Computed values

r2SCAN+rVV10 run on Cs2NaYI6 in #225 finished: mean atomic volume = 44.4 Å^3/atom
r2SCAN+rVV10 run on C10H20O2 in #4 finished: mean atomic volume = 7.5 Å^3/atom
r2SCAN+rVV10 run on CuHg3AlO5 in #4 finished: mean atomic volume = 14.4 Å^3/atom
PBEsol run on Ba5V4O15 in #164 finished: mean atomic volume = 12.8 Å^3/atom
r2SCAN+D3(BJ) run on C4H6N4O3S2 in #2, under biaxial strain of -0.5% in the (100) plane finished: mean atomic volume = 10.4 Å^3/atom; vs experiment: unstrained C4H6N4O3S2 (P-1): volume 10.81 Å³/atom (100 K, diffraction)
r2SCAN run on Pd13Se2 in P-1 finished: mean atomic volume = 15.4 Å^3/atom
r2SCAN run on Rb6IrF12 in R-3 finished: mean atomic volume = 24.5 Å^3/atom
r2SCAN run on Zr5CuBi3 in #193 finished: mean atomic volume = 21.9 Å^3/atom; vs experiment: volume 22.81 Å³/atom (293 K, diffraction)
r2SCAN+rVV10 run on BaCeAs2 in Fd-3m finished: mean atomic volume = 30.7 Å^3/atom
r2SCAN run on TaW3 in P2/m finished: mean atomic volume = 16.3 Å^3/atom
MACE-MPA-0 (machine-learned potential) run on MgZnO2 in #166 finished: mean atomic volume = 9.9 Å^3/atom
HSE06+D3(BJ) run on lutetium sulfide in #62 finished: mean atomic volume = 19.5 Å^3/atom
optB86b-vdW run on AlB2-type tungsten diboride finished: mean atomic volume = 8.8 Å^3/atom; vs experiment: volume 8.03 Å³/atom (diffraction)
BEEF-vdW run on Sc4Pt4Bi3Sb in P-43m finished: mean atomic volume = 23.3 Å^3/atom
N12 run on AsOF in #166 finished: mean atomic volume = 12.6 Å^3/atom
r2SCAN+U+rVV10 run on KPb2CrBr8 in #10 finished: mean atomic volume = 33.0 Å^3/atom
r2SCAN run on InAl2AsSb2 in #44 finished: mean atomic volume = 28.9 Å^3/atom
r2SCAN run on chalcopyrite beryllium silicon nitride in #122 finished: mean atomic volume = 8.3 Å^3/atom; vs experiment: BeSiN2 (Pna21): volume 8.36 Å³/atom (diffraction)
r2SCAN run on Y3CO2 in Immm finished: mean atomic volume = 14.7 Å^3/atom
r2SCAN run on LaY6Sc2 in #189 finished: mean atomic volume = 32.0 Å^3/atom
r2SCAN run on HfZrMo2O10 in P-1 finished: mean atomic volume = 16.3 Å^3/atom
r2SCAN+rVV10 run on Tl2LaAcSe4 in #10 finished: mean atomic volume = 32.8 Å^3/atom
r2SCAN+D3(BJ)-ATM run on Cs2K2Cd4AsP3 in #8 finished: mean atomic volume = 30.2 Å^3/atom
PET-MAD-S 1.6+D3(BJ) (machine-learned potential) run on Li3CuCl4 in #160 finished: mean atomic volume = 19.5 Å^3/atom
PET-OMAD-S (machine-learned potential) run on Ga6AsP5 in #146 finished: mean atomic volume = 20.5 Å^3/atom
PET-OMat-S (machine-learned potential) run on Zr5TaAu2 in P-4m2 finished: mean atomic volume = 20.6 Å^3/atom
r2SCAN run on CuIn2Si2N5 in #166 finished: mean atomic volume = 11.5 Å^3/atom
rVV10 run on C8H6S2 in #14, under uniaxial strain of -1.5% in the [001] direction finished: mean atomic volume = 11.4 Å^3/atom; vs experiment: unstrained C8H6S2 (P21/c): volume 11.85 Å³/atom (173 K, diffraction)
WC run on Li2NiIn in #216 finished: mean atomic volume = 14.4 Å^3/atom
r2SCAN+rVV10 run on TcCCl7 in #2 finished: mean atomic volume = 23.5 Å^3/atom
r2SCAN run on BaHOI in #186 finished: mean atomic volume = 26.5 Å^3/atom
PBEsol run on MoRh8 in #139, under biaxial strain of -1% in the (001) plane finished: mean atomic volume = 13.6 Å^3/atom